Mg1 Sb2 Si1 [Cm]; LDA; atomic volume 29.7 A^3/atom
NiCo4Pd [P2/m]; N12; atomic volume 11.3 A^3/atom
Rb2K6Au2O [P-31m]; r2SCAN; atomic volume 46.7 A^3/atom
Rh1 W1 [Pmma]; r2SCAN; atomic volume 14.6 A^3/atom
C6 Ge1 Si3 [Cm]; MACE-MPA-0 (machine-learned potential) (remark: doubtful: it relaxed to a cell whose proportions differ from the given one's by over 8%); atomic volume 10.0 A^3/atom
PbNb6S16 [Amm2], at 2 GPa; PET-OMat-S (machine-learned potential); atomic volume 22.5 A^3/atom
Au1 Ga1 Zr1 [P63/mmc]; OFR2; atomic volume 17.8 A^3/atom
CHKN4O [P21/c]; r2SCAN+rVV10; atomic volume 12.3 A^3/atom [measured: volume = 13.24 Å³/atom (298 K, diffraction)]
Au1 Ni5 [P4/mmm]; MS0; atomic volume 11.6 A^3/atom
Ni1 Pt1 Zn6 [Fmmm]; r2SCAN; atomic volume 13.4 A^3/atom
MoNi4P [P21/m]; r2SCAN; atomic volume 11.3 A^3/atom
Ruddlesden–Popper SrTb2Fe2O7; r2SCAN+U; atomic volume 12.3 A^3/atom [measured: volume = 12.42 Å³/atom (diffraction)]
K3 Nd3 S8 U1 [R-3m]; r2SCAN+rVV10; atomic volume 29.0 A^3/atom
Br4 Cs1 Tb1 [P-1]; r2SCAN+rVV10; atomic volume 34.6 A^3/atom
Br6 Ge1 K1 Np1 [P-31c]; r2SCAN+rVV10; atomic volume 35.4 A^3/atom
Ni4 Pd1 Sc1 [F-43m]; PBEsol; atomic volume 12.4 A^3/atom
Ir1 Ni7 [Fm-3m]; optB88-vdW; atomic volume 11.4 A^3/atom
La1 N1 O1 V1 [P4/mmm]; PBEsol; atomic volume 14.2 A^3/atom
Ca1 Cl4 Sn1 [C2/m]; LDA; atomic volume 26.3 A^3/atom
Bi2 Fr4 Hg1 [R-3m]; r2SCAN+rVV10; atomic volume 57.7 A^3/atom
Ca2 La1 Ni1 [Cmcm]; r2SCAN; atomic volume 31.4 A^3/atom
orthorhombic PrScO3; r2SCANh; atomic volume 13.1 A^3/atom [measured: volume = 13.01 Å³/atom (298 K, diffraction)]
Ga1 I6 Re1 [P-1]; r2SCAN+rVV10; atomic volume 42.5 A^3/atom
Y2Ir2Ga [Immm]; r2SCAN; atomic volume 20.1 A^3/atom